Calculated properties

rhombohedral SrIrCuZn in R3m, rhombohedral
functional: r²SCAN
remark: metallic, and in good metals electrons carry most of the heat
κ_e (Wiedemann–Franz, 300 K): 41 W/(m·K)
ratio of bulk to shear moduli (K/G): 2.45
longitudinal elastic wave velocity (v_l): 3.75 km/s
transverse sound velocity: 1.93 km/s
mean sound velocity v_m: 2.16 km/s
Debye temp.: 232 K
minimal lattice thermal conductivity (k_min): 0.55 W/(m·K)

triclinic C12H14N4O8P2 in P-1, triclinic
functional: r²SCAN+rVV10
H–O nearest-neighbor distance: 1.01 angstrom
H–N nearest-neighbor distance: 1.04 angstrom
C–H nearest-neighbor distance: 1.08 angstrom
C–N nearest-neighbor distance: 1.15 angstrom
shortest C–C bond length: 1.38 angstrom
P–O nearest-neighbor distance: 1.49 angstrom

trigonal ordered RbYTe1.5Se0.5 in P3m1, trigonal
functional: HSE06
calculated minimum direct energy gap: 2.82 eV
calculated band gap with SOC: 1.60 eV
calculated minimum vertical band gap in the presence of SOC: 2.50 eV

orthorhombic K4ZnTe3 in Pmc2_1, orthorhombic, no spin
functional: r²SCAN
atomic volume: 38.6 Å³/atom

monoclinic La3Co2Sn3 in C2/m, monoclinic
functional: r²SCAN
⟨V_Bader⟩(La): 23.8 Å³
⟨V_Bader⟩(Co): 17.1 Å³
⟨V_Bader⟩(Sn): 30.9 Å³

tetragonal ordered Sr0.5Ca0.5MoO4 in I-4m2, tetragonal
functional: r²SCAN
Mo 4d orbital occupancy per atom: 3.4
Mo 4d-band center vs. VBM (occupied states): -3.28 eV
O 2p orbital occupancy per atom: 4.9
O 2p-band center vs. VBM (occupied states): -1.53 eV

K3NaTl4Br8 in R-3m
functional: r²SCAN+rVV10
E_above_hull: 30 meV per atom
cohesive energy per atom: 2.99 eV atom⁻¹
density: 4.82 g cm⁻³
DFT+SOC formation energy: -1.370 eV atom⁻¹

monoclinic MgCr2Pd8 in C2/m, monoclinic
functional: r²SCAN
remark: metallic, and in good metals electrons carry most of the heat
ratio of bulk to shear moduli (K/G): 2.55
longitudinal elastic wave velocity (v_l): 4.87 km/s
transverse sound velocity: 2.47 km/s
mean sound velocity v_m: 2.77 km/s
Debye temp.: 335 K
minimal lattice thermal conductivity (k_min): 0.90 W/(m·K)

tetragonal MnFe2PtN in P4/mmm, tetragonal
functional: r²SCAN
magnetic moment: 1.94 Bohr magnetons per atom

monoclinic yttrium disilicate (Y2Si2O7) in C2/m, monoclinic
functional: r²SCAN+rVV10
formation energy per atom: -3.49 eV atom⁻¹

MnSn8Ge7F48 in Fmmm
functional: r²SCAN0
calculated band gap E_g: 3.32 eV

tetragonal Mn3Ta2O8 in I4_1/a, tetragonal
functional: BEEF-vdW
remark: in its own antiferromagnetic order
magnetic moment: 0.00 Bohr magnetons per atom

orthorhombic Mg4PdPt5 in Pmmm, orthorhombic
functional: r²SCAN
Pd 4d PDOS at E_F (states/eV/Pd atom): 0.77
Pt 5d PDOS at E_F (states/eV/Pt atom): 0.33

monoclinic Ta2O5(100)/chalcopyrite CaGeN2(100) heterostructure
functional: r²SCAN+rVV10 with HSE06 band edges
barrier height for holes going from Ta2O5 to CaGeN2: -1.61 eV
barrier height for electrons going from CaGeN2 to Ta2O5: -0.94 eV

orthorhombic CePd2Sn4 in Cmcm, orthorhombic
functional: r²SCAN
magnetic moment: 0.16 Bohr magnetons per atom

hexagonal LaSi3 in P6_3/mmc, hexagonal
functional: r²SCAN
CIELAB lightness L*: 84
redness (a*): -2
b* value: 4
chroma (C*_ab): 4

tetragonal ordered Ba0.8Sr0.2O in I4/m, tetragonal
functional: r²SCAN
ω_max: 421 cm⁻¹
highest longitudinal-optic mode frequency at the Brillouin zone centre: 421 cm⁻¹
average phonon frequency: 170 cm⁻¹
Debye temperature θ_D from the average phonon frequency: 326 K
maximum phonon gap: 0 cm⁻¹
vibrational zero-point energy: 31.6 meV per atom

CsNdP4O12 in P21
functional: r²SCAN
max. thickness-shear k²: 0.5 %
maximum e_31,f: 0.15 C m⁻²
highest piezoelectric harvester figure of merit: 0.4 GPa

tetragonal NaGdPd2F8 in I422, tetragonal
functional: r²SCAN
formation energy per atom: -2.66 eV atom⁻¹

orthorhombic MgAgZn2Te4 in Ama2, orthorhombic
functional: HSE06
mean density of states in a window of roughly ±0.4 eV centred on E_F: 0.350 states/eV per atom

non-crystalline Sn14.6In11.9W6.6O66.9
functional: r²SCAN+rVV10
remark: a learned potential made the glass
harmonic phonon specific heat at 500 K: 0.411 J/g·K
harmonic phonon specific heat at 600 K: 0.425 J/g·K

open-framework silicon (Si24), neutral monovacancy, site 8f at 0 0.03 0.09, Si-rich
functional: r²SCAN
ΔM_tot: 0.0 Bohr magnetons

NpIr2Si2 in P4/nmm, +2.25% uniaxial strain along [001], other dimensions held
functional: PET-OMat-S (machine-learned potential)
remark: not the ground state
energy difference ΔE with respect to the unstrained lattice: 7.014 meV per atom
uniaxial stress (+ tensile, − compressive): 5.734 GPa

monazite lanthanum chromate(V)
functional: r²SCAN+U and HSE06
max. polar LO freq.: 940 cm⁻¹

triclinic silver(II) sulfate (AgSO4) in P-1, triclinic
functional: r²SCAN
remark: without LO-TO splitting
highest Γ-point phonon frequency: 1104 cm⁻¹
lab value: AgSO4 (beta, monoclinic CuSO4-related, P21/c): highest zone-centre phonon 1184 cm⁻¹ (powder, Raman spectroscopy)

monoclinic La6AuSe5 in C2/m, monoclinic
functional: r²SCAN+rVV10
spectral position of the reflectivity minimum: 510 nm
reflectivity at the dip: 16 %

trigonal Hf2ZrC3 in P-3m1, trigonal
functional: r²SCAN
atomic volume: 12.7 Å³/atom

Sn5S7 in P-3m1, -0.8% biaxial strain in the (0001) plane
functional: r²SCAN+rVV10
calculated band gap E_g: 0.00 eV

α-SnSe in Pnma, self-trapped electron
functional: r²SCAN+rVV10
remark: no self-trapped carrier was found
trapping energy E_trap: 0.00 eV

NiSeO3 in Pnma, (100) surface, ending in 2 O over O, from the bulk band edges
functional: r²SCAN+U
surface electron affinity (EA): 4.37 eV

tetragonal SrNi2Ga2 in I4/mmm, tetragonal
functional: r²SCAN
Ni 3d orbital occupancy per atom: 8.9
E_F-referenced center of mass of the occupied Ni 3d partial DOS: -1.84 eV
Ga 4s orbital occupancy per atom: 1.4
E_F-referenced center of mass of the occupied Ga 4s partial DOS: -6.48 eV
Ga 4p orbital occupancy per atom: 2.6
E_F-referenced center of mass of the occupied Ga 4p partial DOS: -2.43 eV

monoclinic CaPbBr4 in P2/m, monoclinic
functional: HSE06
calculated band gap E_g: 4.13 eV